DFT results

According to PW91, lead (I41/amd) has a cell volume per atom of 32.9 Å³/atom. In the lab, Pb (Fm-3m) shows a volume of 30.33 Å³/atom (diffraction).

According to r2SCAN+rVV10, FeCoPdNi (Pmmm) has a DOS near EF (about ±0.4 eV) of 0.509 states/eV per atom, a spin polarization near the Fermi level of -49.41 % and a maximum local spin moment of 3.121 Bohr magnetons.

According to r²SCAN, LuIrAs (P-62m) has a net magnetic moment μ of 0.00 μB/atom.

At the r²SCAN level, GdBi2O4F (P4/mmm) shows a site magnetic moment (max.) of 6.88 Bohr magnetons, a magnetization of 0.00 T and an E(lowest non-FM order) − E(FM) of -1 meV per magnetic atom.